1. La2O2Se (P-3m1): DFT-r2SCAN volume per atom 20.8 Å³ per atom [measured: volume 20.44 Å³/atom (diffraction)]
2. HgBaO2 (P-6m2): DFT-HSE06 E_form -1.62 eV per atom
3. Ni3AgIn2 (P-6m2): DFT-PBEsol intrinsic resistivity at 300 K 13.4 uOhm cm
4. HfSiC2 (P3m1): DFT-PBEsol a-axis lattice constant 3.365 Å, unit cell dimension c 5.319 Å, calculated density 7.342 g/cc, mean nearest-neighbor separation 1.945 Å, shortest bond length from Si to its first coordination sphere 1.849 Å, longest Si bond length in the first coordination shell 2.007 Å
5. TiAlC2 (R-3m): DFT-PBEsol elastic constant C13 164.2 GPa, elastic constant C33 333.8 GPa, elastic constant C44 86.89 GPa, free-carrier plasma energy averaged over all directions 5.687 eV, ħω_p,ab 6.202 eV, Drude plasma frequency for light polarized along c 4.483 eV
6. zinc-blende Si0.5Ge0.5 (F-43m), -1.5% equibiaxial strain in (001), other strain components zero: DFT-PBE hole effective mass (harmonic mean over directions) 0.144 m_0, energy difference ΔE with respect to the unstrained lattice 5.758 meV atom⁻¹, mean in-plane normal stress in the tension-positive convention -2.836 GPa
7. ZnCa (Cmcm): DFT-r2SCAN ρ(300 K) for 8 nm × 8 nm wire from r2SCAN 17.0 uOhm cm
8. VReBr6 (P-31m): r²SCAN+U+rVV10 max. atomic moment 2.35 μB, saturation magnetic polarisation Js 0.00 T
9. Hf2TaCo2Si3 (Cmcm): DFT-PBE calculated density 10.43 g/cc, energy relative to competing phases 9 meV atom⁻¹, E_coh per atom 6.37 eV per atom, D(EF) 0.52 per eV per atom
10. PbS (R3m): DFT-r2SCAN volume per atom 57.9 Å³ per atom [measured: PbS (Fm-3m): volume 25.98 Å³/atom (200 K, diffraction)]
11. YSc2SbTe2 (P63/mmc): DFT-r2SCAN α_sol (flat surface) 57 %, −ε1/ε2 at 633 nm 0.00, 633 nm reflectivity 31 %, VLT of a 10 nm film 52 %
12. trogtalite (CoSe2), at the lattice parameters of RuSe2: DFT-PBEsol DOS within ~0.4 eV of EF 0.563 states/eV per atom, spin polarisation near the Fermi level 19.05 %, largest local magnetic moment (spin contribution) 0.822 μB
13. LiAlC2N4 (C2/m): DFT-r2SCAN total magnetic moment per atom 0.00 μB per atom
14. Fe2AgOF5 (Imma): r²SCAN+U calculated density 4.02 g/cc, energy relative to competing phases 84 meV atom⁻¹
15. Zr6BeI12 (R-3): diffusion Monte Carlo on cohesion (with LDA's fixed nodes) E_coh (DMC) 3.77 eV per atom
16. Lu2EuO4 (Pnma): DFT-r2SCAN volume per atom 13.8 Å³ per atom
17. ZrK2Br2Cl4 (C2/m): r²SCAN+rVV10 total magnetic moment per atom 0.00 μB per atom
18. Bi2LaLiCs2 (Ibam): DFT-r2SCAN volume per atom 44.8 Å³ per atom
19. H3PO (R3m): r²SCAN+D4 calculated density 1.75 g/cc, energy relative to competing phases 97 meV atom⁻¹
20. FeLiRb2F6 (P-3m1): r²SCAN+U E_form -2.94 eV per atom
21. TaErO4 (I41/amd): PBEsol, Reuss's bound at 300 K PBEsol Reuss bulk modulus KR at 300 K 141 GPa
22. Sc2NaCF2 (P-3m1): DFT-r2SCAN calculated density 3.49 g/cc, energy relative to competing phases 57 meV atom⁻¹, E_coh per atom 5.28 eV per atom, D(EF) 0.29 per eV per atom
23. hexagonal close-packed Ru, pressurized to 3 GPa: DFT-PBEsol a-axis lattice constant 2.682 Å, unit cell dimension c 4.240 Å, calculated density 12.71 g/cc, mean nearest-neighbor separation 2.625 Å, shortest bond length from Ru to its first coordination sphere 2.625 Å, longest Ru bond length in the first coordination shell 2.682 Å [measured: Ru (P63/mmc) at ambient pressure: a = 2.706, c = 4.28 Å (powder, 293 K, X-ray diffraction); Ru (hexagonal close packed, P63/mmc) at ambient pressure: density 12.2 g/cm³]
24. In5CoDy (P4/mmm): PBEsol, quasi-harmonic to first order average αL (PBEsol, 300–1000 K) 15.2 ppm/K, direction-averaged linear CTE at 300 K from PBEsol 14.8 ppm/K, PBEsol Grüneisen parameter γ at 300 K 1.81, PBEsol thermal pressure coefficient at 300 K 3.43 MPa/K
25. KGeClF2 (P21/m): DFT-r2SCAN Fröhlich αh 7.39, ⟨ħω_LO⟩ 31 meV, high-frequency relative permittivity used in polaron modelling 2.65, zero-frequency permittivity ε(0) used in polaron modelling 6.5
26. SnPdF6 (Fm-3m): DFT-HSE06 theoretical min. direct gap 3.72 eV, calculated density 3.98 g/cc
27. ReMoS4 (Pm), 2D form, number of layers: 2: r²SCAN+D3(BJ)-ATM cleavage energy Ecl 0.34 J/m2
28. Sc4SeN3 (Pm-3m): DFT (LDA) DOS within ~0.4 eV of EF 0.157 states/eV per atom
29. HfMnO3 (R3c), double counting: following, kelvin: 600: PBEsol+DMFT at 600 K, paramagnetic Eg (DMFT, paramagnetic) 4.6 eV, largest screened local moment along one axis from paramagnetic DMFT 4.8 μB, largest DMFT instantaneous on-site magnetic moment (z component) 4.85 μB
30. Bi2CuZr6 (P-62m): DFT-r2SCAN calculated density 8.46 g/cc, energy relative to competing phases -36 meV atom⁻¹, E_coh per atom 5.10 eV per atom, D(EF) 0.76 per eV per atom
31. Sc2UC3 (Immm): DFT-r2SCAN volume per atom 13.8 Å³ per atom
32. V2TaN3 (P-6m2): PET-MAD-S 1.6 (machine-learned potential) shear modulus (VRH average) 251.6 GPa, polycrystalline Young's modulus (Hill) 586.2 GPa, elastic constant C11 608.3 GPa, elastic constant C12 136.7 GPa, elastic constant C13 87.88 GPa, elastic constant C33 793.2 GPa